Calculated properties

KIrS2 (P63/mmc)
functional: WC
remark: doubtful: it includes the strain energy of another functional's geometry
E_form: -0.77 eV/atom

AgCuO2 (P21/c)
functional: r2SCAN meta-GGA
net spin moment: 0.00 μB per atom

NaCr2Te4 (P2/m)
functional: r2SCAN meta-GGA
remark: the magnetic order is undecided
net spin moment: 0.79 μB per atom

InAlN2 (Pmc21)
functional: r2SCAN meta-GGA
direction-averaged coefficient of linear thermal expansion (CLTE) at 300 K: 3.7 10⁻⁶/K
average linear CTE (300–1000 K): 5.3 10⁻⁶/K
α_L (full QHA, 300 K): 3.7 10⁻⁶/K
thermodynamic Gruneisen parameter (300 K): 0.82
isochoric temperature derivative of pressure at 300 K: 1.9 MPa/K
ZPE-induced relative change in equilibrium volume: 0.70 % of volume

Ba2SnTaO6 (I4/m)
functional: r2SCAN meta-GGA
volume-specific absorption cross-section σ_abs/V of a small sphere in H₂O (400–700 nm): 2.0 μm²/μm³
volume-specific absorption cross-section σ_abs/V of a small sphere in H₂O (700–1350 nm): 17 μm²/μm³

Mg2InSbO6 (R3)
functional: r2SCAN meta-GGA
C11: 296 GPa
C12: 121 GPa
C13: 100 GPa
C33: 271 GPa
C44: 86.6 GPa
C14: 6.9 GPa

LiZnCdGaSe4 (I-4), (110)-plane biaxial strain: +2.25%, cell clamped out of plane
functional: HSE06 hybrid DFT
mean distance to the closest neighbouring atom: 2.499 Å
shortest Li–X distance (X in the first shell): 2.604 Å
longest Li–neighbour distance in the first coordination sphere: 2.633 Å

K2NaLiSe2 (Ibam)
functional: r²SCAN + spin-orbit coupling
r2SCAN E_g w/ SOC: 2.89 eV

Ta2NiRh (P4mm)
functional: r2SCAN meta-GGA
remark: metallic, and in good metals electrons carry most of the heat
B/G: 2.74
P-wave velocity V_P: 4.91 km/s
sound velocity v_T (shear mode): 2.43 km/s
average sound velocity: 2.73 km/s
Debye temp.: 329 K
minimum lattice thermal conductivity κ_min: 0.89 W m-1 K-1

V2PdPt9 (P4/mmm)
functional: r2SCAN meta-GGA
C11: 356 GPa
C12: 207 GPa
C13: 198 GPa
C33: 347 GPa
C44: 108 GPa
C66: 129 GPa

α-GaO(OH) (Pnma)
functional: r²SCAN+rVV10
mean atomic volume: 8.1 Å³/atom
experimental value: volume 8.21 Å³/atom (303 K, diffraction)

PuB2C (R-3m)
functional: r2SCAN meta-GGA
interband part of Im ε(ω) at a photon energy of 0.5 eV: 28
interband part of Im ε(ω) at a photon energy of 0.75 eV: 32
interband part of Im ε(ω) at a photon energy of 1 eV: 29
interband part of Im ε(ω) at a photon energy of 1.25 eV: 21
interband part of Im ε(ω) at a photon energy of 1.5 eV: 20
interband part of Im ε(ω) at a photon energy of 2 eV: 14